Formula, Symmetry, Functional, Compression modulus [GPa], experimental value
AgSn₂Sb₃, Cc, DFT-r2SCAN, 44, -
MoRuAl, I4mm, PET-OMat-S (machine-learned potential), 211, -
Po, R-3m, DFT-HSE06, 52, -
PtCd, P4/mmm, DFT-r2SCAN, 159, -
Nb₂Ge, I4/mmm, DFT-r2SCAN, 180, -
La6CP2S3, C2/m, r2SCAN+rVV10, 84, -
Fe₇O₄(PO₄)₄, P1̄, r2SCAN+U, 149, -
GeSi7C2, R3m, DFT-r2SCAN, 110, -
CaCoIrSi2, I-4m2, DFT-r2SCAN, 135, -
BaCaLa₂Cu, P4/mmm, PET-OMAD-S (machine-learned potential), 23, -
Cu₂PuO₂(PO₄)₂, C2/m, DFT-r2SCAN, 78, -
half-Heusler CaAuBi, -, r2SCAN+rVV10, 61, -
La₅InTe₈, I4̄, r2SCAN+rVV10, 50, -
Pb₄S₃F₂, R3̄m, r2SCAN+rVV10, 60, -
Ir₇Ga, Fm3̄m, DFT-r2SCAN, 342, -
tetragonal erbium orthophosphate, -, DFT-r2SCAN, 162, bulk modulus 168 GPa
hcp cadmium metal, P6₃/mmc, "r2SCAN+rVV10, Reuss's bound, as under hydrostatic pressure", 46, bulk modulus 47.7 GPa
GdTa₇O₁₉, P6̄c2, DFT-r2SCAN, 202, -
Sc3Cu8In, P3m1, DFT-r2SCAN, 120, -
Hg₂WO₄ (mercury(I) tungstate), C2/c, DFT-r2SCAN, 65, -
AgMgSe₂, P4/mmm, DFT-r2SCAN, 73, -
Ti5GeSi2, I4/mcm, DFT-r2SCAN, 138, -
CrRuO₄, I4₁md, r2SCAN+U, 223, -
ZnAl2GeN4, I-42m, r2SCAN+rVV10, 203, -